DFT results

Calculations on C17H38N4O3 in No. 1 with r2SCAN+rVV10 yield a formation energy relative to the convex hull of 134 meV/atom, a cohesive energy of the solid of 4.21 eV atom⁻¹ and a D_calc of 1.19 g/cm3.

With r2SCAN, we obtain for Cs2F5Y in No. 123 an average Bader volume of Cs of 37.1 Å^3, an average Bader volume of Y of 11.9 Å^3 and an average Bader volume of F of 18.2 Å^3.

Calculations on Mn2S4Y in No. 2 with r2SCAN yield an Y 4d electron count per atom (filled states) of 1.8, a Mn 3d electron count per atom (filled states) of 5.3, an occupied Mn 3d band centre relative to the VBM of -2.76 eV, a S 3p electron count per atom (filled states) of 4.9 and an occupied S 3p band centre relative to the VBM of -2.44 eV.

Calculations on Ba3SrO4 in Pm-3m with a calculation of effective masses (r2SCAN on HSE06's structure, without spin-orbit coupling) yield an electron density-of-states effective mass of 1.19 m_e, a hole DOS mass of 3.95 m_e, a direction-averaged hole mass of 1.04 m_e, a minimum CB to CB+1 separation ΔE_min around the CBM of 0.00 eV, an effective electron mass mn* in the direction of lowest mass of 0.51 m_e and an electron effective mass in the heaviest direction of 0.51 m_e.

Calculations on CoCuLaP2 in No. 119 with optB88-vdW yield a density of states within about 0.4 eV of the Fermi energy of 0.625 states/eV per atom.

With r2SCAN, we obtain for Sc2Ir5ZnB2 in P4/mbm a Zn NQCC (absolute value) of 5.79 MHz, a position of the highest-frequency peak in the zinc NQR spectrum of 1.74 MHz, an electric field gradient (EFG) Vzz at boron nuclei of 0.34 ×10²¹ V/m², a B NQCC (absolute value) of 0.336 MHz and a position of the highest-frequency peak in the boron NQR spectrum of 0.168 MHz.

Calculations on Cs2MnO8Sn3 in No. 160 with r2SCAN + spin-orbit coupling yield a MAE/V of 0.017 MJ/m³ and a magneto-crystalline anisotropy energy E_MCA of 0.027 meV per magnetic atom.

Calculations on AgAl4InSe8 in No. 5 with r2SCAN and r2SCAN+rVV10 yield an optical dielectric constant of 6.01, a vibrational part of the static dielectric constant of 2.82, an optical index n of 2.45, a double refraction of 0.027, an electronic zero-frequency reflectivity R(0) of 0.177 and an electronic polarizability of 52.7 Å³ per formula unit.

Calculations on O7P2W in No. 4 with r2SCAN+U yield an elastic constant C11 of 150 GPa, an elastic constant C12 of 50.8 GPa, an elastic constant C13 of 51.2 GPa, an elastic constant C22 of 114 GPa, an elastic constant C23 of 78.4 GPa and an elastic constant C33 of 94.4 GPa.

Calculations on CeGa3Pd in No. 63 with r2SCAN yield a free-carrier plasma frequency of 3.05 eV, an rms band velocity at the Fermi level of 3.95 ×10⁵ m/s, a product of resistivity and mean free path of 22.6 ×10⁻¹⁶ Ω m², a min. plasma freq. of 2.67 eV, a max. plasma freq. of 3.46 eV and a product of resistivity and electron mean free path along the most favourable axis of 18.0 ×10⁻¹⁶ Ω m².

Calculations on the interface of SrZrO3 with KNbO3 grown on SrZrO3(001) with a dielectric-dependent hybrid + spin-orbit coupling yield a valence band offset ΔEv (positive if lower in KNbO3) of -0.808 eV, a theoretical band gap of SrZrO3 of 5.925 eV and a theoretical band gap of KNbO3 of 2.672 eV.

Calculations on face-centered cubic Pt(100)/full-Heusler Co2FeAl(110), fit 3 with r2SCAN+rVV10 yield a work of separation of 5.29 J/m², a d_min (film–substrate) of 2.46 angstrom and a contact potential difference Φ(Pt) − Φ(Co2FeAl) of 0.991 eV.

Calculations on GaSiSr2 in No. 38 with r2SCAN yield a wavelength of the reflectance dip of 520 nm and a reflectance at the dip of 38 %.

With r2SCAN, we obtain for alpha-BiClO3Se a bulk modulus divided by modulus of rigidity of 1.32, a longitudinal wave velocity of 2.95 km s⁻¹, a transverse sound velocity of 1.81 km s⁻¹, a mean sound velocity vm of 2.00 km s⁻¹, a Debye temperature TD of 224 K and a minimum lattice contribution to the thermal conductivity of 0.52 W/(m·K).

With r2SCAN+rVV10, we obtain for Cl3NaSn in No. 36 a formation enthalpy of -1.51 eV atom⁻¹.

With r2SCAN+rVV10, we obtain for the CaF2(111)–Pd(111) interface a film–substrate separation of 2.44 angstrom.

Calculations on C2H3ClCu2N4S in C2/c with r2SCAN+rVV10 yield a formation energy relative to the convex hull of 311 meV/atom, a cohesive energy of the solid of 4.19 eV atom⁻¹ and a D_calc of 2.80 g/cm3.

With r2SCAN, we obtain for IrKS2 in No. 166 a lowest Γ-point phonon frequency excluding acoustic modes (imaginary reported as negative) of 110.4 cm⁻¹, a direction-averaged optical dielectric constant of 7.843 and a polarization-averaged long-wavelength refractive index of 2.801.

Calculations on a (0001)-oriented Bi2O6Sr surface in No. 162 (terminated by a half layer of Sr, with 3 O beneath, from the bulk band edges) with r2SCAN yield a valence band maximum below the vacuum level of 5.74 eV.

With r2SCAN, we obtain for perovskite AlNSc3 a shortest Sc–N bond length of 2.20 angstrom and a shortest Sc–Al bond length of 3.11 angstrom.

Calculations on Ba4FeO8Ru in No. 65 (temp. 600 K) with r2SCAN+U yield a 50% quantile of the κL-weighted phonon frequency distribution of 53 cm⁻¹ and a 90% quantile of the κL-weighted phonon frequency distribution of 201 cm⁻¹.

With r2SCAN, we obtain for Ag4GeTe4 in No. 63 a D_calc of 6.46 g/cm3, a formation energy with respect to competing phases of 46 meV/atom, a cohesive energy of the solid of 2.77 eV atom⁻¹ and a density of states at the Fermi level of 0.04 per eV per atom.

With HSE06, we obtain for lead incorporated on the thallium sublattice (PbTl) in BiS2Tl in No. 166 a (+1/0) donor level above the valence band of 0.83 eV and a (+1/0) donor level below the conduction band of 0.00 eV.

With Boltzmann equation in r2SCAN, we obtain for B4O12Si3 in No. 220 (temperature: 300) a direction-averaged lattice contribution to the thermal conductivity at 300 K from Boltzmann transport theory at the r2SCAN level of 1.21 W/(m·K), a lowest directional κL at 300 K (r2SCAN) of 1.20 W/(m·K), a κph anisotropy ratio (max/min, 300 K, r2SCAN-BTE) of 1.00, an average frequency-normalised phonon linewidth at 300 K (Boltzmann transport, r2SCAN) of 6.10 % and a fractional contribution of intermode tunnelling to κph at T = 300 K from the phonon Boltzmann equation in r2SCAN of 49.90 %.

Calculations on AlNSc4Sn in No. 63 with r2SCAN yield an electric field gradient (EFG) Vzz at nitrogen nuclei of 2.25 ×10²¹ V/m², an EFG asymmetry parameter η at the N site of 0.01, a N NQCC (absolute value) of 1.11 MHz and a position of the highest-frequency peak in the nitrogen NQR spectrum of 0.838 MHz.

With r2SCAN, we obtain for CuNi3Si2Sr2 in No. 156 a free-carrier plasma frequency of 5.20 eV, an rms band velocity at the Fermi level of 6.60 ×10⁵ m/s, a product of resistivity and mean free path of 12.6 ×10⁻¹⁶ Ω m², a min. plasma freq. of 0.78 eV, a max. plasma freq. of 6.34 eV and a product of resistivity and electron mean free path along the most favourable axis of 8.49 ×10⁻¹⁶ Ω m².

Calculations on zirconium incorporated on the yttrium sublattice (ZrY) in huntite-type Al3B4O12Y with r2SCAN with HSE06 band edges yield a (-2/-3) triple acceptor level above the valence band of 7.21 eV and a (-2/-3) triple acceptor level below the conduction band of 0.15 eV.

With r2SCAN, we obtain for PdRhSe3 in R-3 an electronic density of states at the Fermi level N(EF) of 0.61 per eV per atom.

With r2SCAN, we obtain for a (10-10)-oriented 4H-SZn surface (terminated by a half layer of Zn2S2, with SZn beneath) an isotropic part of the surface stress tensor (positive for tension) of -0.1 N/m.

With r2SCAN, we obtain for Au4FRb6 in No. 128 an average Bader volume of Rb of 31.1 Å^3, an average Bader volume of Au of 46.6 Å^3 and an average Bader volume of F of 17.6 Å^3.

Experimentally, OsO2 (P42/mnm) has a formation enthalpy of -295.8 kJ/mol (298.15 K, solid-electrolyte emf with DSC heat capacity). Calculations on OsO2 in P42/mnm with r2SCAN+rVV10 yield a formation enthalpy of -1.09 eV atom⁻¹.

With r2SCAN+rVV10, we obtain for MnHf8Te6 in Pmmn a volume of 24.8 Å3/atom.